First-principles data

- nickel silicide Ni3Si (#221), Rh_Ni defect, 1 of 24 replaced: r2SCAN+rVV10 DOS near E_F (about ±0.4 eV) 0.635 states/eV per atom
- B6O13Zn4 (#217), N_O defect, at (0, 0, 0) on Wyckoff site 2a, growth optimized to form this defect: r2SCAN with HSE06 band edges midgap formation energy 1.38 eV
- strontium aluminum silicide Sr6AlSi2 (#12): r²SCAN magnetic polarization J 0.017 T, spin polarization at the Fermi level 21 %
- cubic ZnGa2O4(111) covered by cubic MgAl2O4(111), lattice match 3: r2SCAN+rVV10 with HSE06 band edges VBM of the film relative to the substrate -0.358 eV, CBM of the film relative to the substrate 2.49 eV
- AgCuS (Pnma), Co on Cu's site, in the growth that favours it most: r2SCAN with HSE06 band edges defect formation energy ΔH_D,q (q = +1, E_F = E_V) 0.76 eV, defect formation energy ΔH_D,q (q = 0, E_F = E_V) 1.17 eV, defect formation energy ΔH_D,q (q = -1, E_F = E_V) 2.54 eV, defect formation energy ΔH_D,q (q = -2, E_F = E_V) 4.48 eV
- intermetallic Sm11Ni4In9 (#65): r²SCAN ħω_p 2.39 eV, rms Fermi velocity ⟨v_F²⟩^(1/2) 3.12 ×10⁵ m/s, resistivity–mean free path product (ρλ) 30.2 ×10⁻¹⁶ Ω m², minimum plasma frequency 1.70 eV, Drude plasma energy (maximum over directions) 3.36 eV, ρλ along the most favorable axis 15.8 ×10⁻¹⁶ Ω m²
- SrCaZnBi2 (Cmc21): r2SCAN+rVV10 and r2SCAN (remark: signs depend on the cell's orientation) piezoelectric polarisation per unit strain, e15 0.11 C/m², piezoelectric polarisation per unit strain, e24 0.22 C/m², piezoelectric polarisation per unit strain, e31 0.36 C/m², piezoelectric polarisation per unit strain, e32 0.54 C/m², piezoelectric polarisation per unit strain, e33 -0.81 C/m²
- intermetallic CaPt2Al (#194): r²SCAN Fermi-level DOS including spin-orbit effects 0.37 per eV per atom, binding energy per atom relative to free atoms (SOC included) 4.96 eV/atom
- A15 AuNb3, ε_biax = -0.5% in the (110) plane: r²SCAN volume per atom 17.7 Å³ per atom; vs experiment: unstrained AuNb3 (Pm-3n): volume = 17.56 Å³/atom (diffraction)
- K3Ce2VS6 (C2/m): r2SCAN+rVV10 magnetic moment 0.33 Bohr magnetons per atom
- hafnium copper germanide Hf3Cu4Ge2 (#189): r²SCAN rms atomic displacement of hafnium per Cartesian direction at 298 K 0.067 Å, rms atomic displacement of copper per Cartesian direction at 298 K 0.079 Å, rms atomic displacement of germanium per Cartesian direction at 298 K 0.065 Å
- wurtzite Ge0.5Si0.5, free holes: r2SCAN + SOC (remark: The undoped crystal's own electrons and holes change the coefficient by 10 μV/K or more up to 10¹⁸ per cm³ at 600 K and up to 10¹⁹ at 900 K, and the second set's often at heavier doping and lower temperature too. Those values, of which some even have their sign reversed, hang on the gap, and on giving electrons and holes the same relaxation time. r2SCAN usually makes a gap too narrow. HSE06 gives these bands a gap of 0.91 eV) Seebeck coefficient α for a doping density of 1e+18/cm³ at 600 K 426 μV K⁻¹, Seebeck coefficient α for a doping density of 1e+19/cm³ at 600 K 293 μV K⁻¹, Seebeck coefficient α for a doping density of 1e+20/cm³ at 600 K 137 μV K⁻¹
- intermetallic LaYMg3 (#74): r²SCAN (ρλ)_max (worst transport axis) 41.8 ×10⁻¹⁶ Ω m², transport spin polarization 5 %
- MoSSe3W (#156): r2SCAN+rVV10 electron density-of-states effective mass 1.2 m_e, effective density of states at the conduction band edge at 300 K 3.3e+19 cm^-3, E_CB2 − E_CB1 0.91 eV, valence-band hole effective mass 1.2 m_e, density of states effective mass of holes 1.0 m_e, 300 K effective density of valence-band states N_V 2.6e+19 cm^-3
- β-Al0.25Ga1.75O3/β-Al1.5In0.5O3 heterostructure, (001) orientation, at the in-plane lattice constant of β-Ga2O3: a dielectric-dependent hybrid + SOC CBM of the second layer relative to the first layer 0.585 eV, calculated band gap E_g of the first layer 5.23 eV, calculated band gap E_g of the second layer 6.11 eV
- AuCaCoGeSi (#115), 2/2 superlattice: PET-OMat-S (machine-learned potential) volume per atom 17.9 Å³ per atom
- Fe2AlSi (P4/mmm), (110) surface, 7.9 Å film: PBEsol DOS near E_F (about ±0.2 eV) 0.933 states/eV per atom, spin polarisation of the electronic states near the Fermi level -46.66 %, largest on-site spin moment 1.352 Bohr magnetons
- barium rhodium gallium arsenide BaRh2GaAs (#107), ε_biax = -1% in the (100) plane: MS-PBEl DOS near E_F (about ±0.2 eV) 0.260 states/eV per atom
- antifluorite K2Te(111) covered by rock-salt NbN(100): r2SCAN+rVV10 closest atomic contact across the interface 2.80 Å, interfacial dipole energy 1.31 eV
- AsSi (#166): r2SCAN+rVV10 volume per atom 22.8 Å³ per atom
- BaAl2Si2 (Cmcm): r2SCAN + SOC (remark: The undoped crystal's own electrons and holes change the coefficient by 10 μV/K or more up to 10²¹ per cm³ at 300 K, up to 10²¹ at 600 K and up to 10²¹ at 900 K, and the second set's often at heavier doping and lower temperature too. Those values, of which some even have their sign reversed, hang on the overlap, and on giving electrons and holes the same relaxation time. r2SCAN can close a real gap) intrinsic a-axis conductivity normalised by the relaxation time τ at 300 K 120 ×10¹⁸ per Ω m s, intrinsic a-axis conductivity normalised by the relaxation time τ at 600 K 130 ×10¹⁸ per Ω m s, intrinsic a-axis conductivity normalised by the relaxation time τ at 900 K 130 ×10¹⁸ per Ω m s, b-axis electrical conductivity per relaxation time σ/τ of the undoped material at 300 K 110 ×10¹⁸ per Ω m s, b-axis electrical conductivity per relaxation time σ/τ of the undoped material at 600 K 110 ×10¹⁸ per Ω m s, b-axis electrical conductivity per relaxation time σ/τ of the undoped material at 900 K 110 ×10¹⁸ per Ω m s
- intermetallic TiCr2Ni9 (#123): r²SCAN elastic stiffness C11 274 GPa, elastic stiffness C12 162 GPa, elastic stiffness C13 165 GPa, elastic stiffness C33 272 GPa, elastic stiffness C44 144 GPa, elastic stiffness C66 143 GPa
- intermetallic TiIn (#51): r²SCAN mass density 7.049 g/cc, average nearest-neighbor distance 2.902 Å, length of lattice vector a 4.905 Å, lattice constant b 3.018 Å, c-axis length 5.178 Å, ⟨d_NN⟩ (In site, 12-fold coordination) 3.014 Å
- GeLaRh6Si3 (#187): r²SCAN bulk elastic modulus 204 GPa
- intermetallic Ag6ZnIn2 (#63): r²SCAN magnetic moment 0.00 Bohr magnetons per atom
- intermetallic Ti4AgAl5 (#123): PET-OMat-S (machine-learned potential) softest optical mode frequency at q = 0 (negative if unstable) 59.77 1/cm
- barium palladium silver antimonide BaPdAgSb2 (#129): PBEsol volume per atom 24.7 Å³ per atom
- orthorhombic Ca2Ge, conduction electrons: r2SCAN + SOC (remark: The undoped crystal's own electrons and holes change the coefficient by 10 μV/K or more up to 10¹⁸ per cm³ at 600 K and up to 10¹⁹ at 900 K, and the second set's often at heavier doping and lower temperature too. Those values hang on the gap, and on giving electrons and holes the same relaxation time. r2SCAN usually makes a gap too narrow. HSE06 gives these bands a gap of 0.74 eV) highest power factor normalised by the relaxation time at 300 K with a Seebeck coefficient of magnitude no less than 100 microvolts per K 3.5 ×10¹⁰ W/(m K² s), highest power factor normalised by the relaxation time at 600 K with a Seebeck coefficient of magnitude no less than 100 microvolts per K 26 ×10¹⁰ W/(m K² s)
- LiYW2O8 (P2/c), (011) surface, ending in O over half a plane of Li2O2 and W, from the bulk band edges: HSE06 surface electron affinity (EA) 3.64 eV
- ZnGaVO4 (C2/m): r2SCAN+U magnetic moment 0.00 Bohr magnetons per atom
- zinc tin sulfide Zn2SnS4 (#121): HSE06 formation enthalpy -0.71 eV/atom
- C6Cs2FeLiN6 (#225): PBEsol calculated band gap 0.00 eV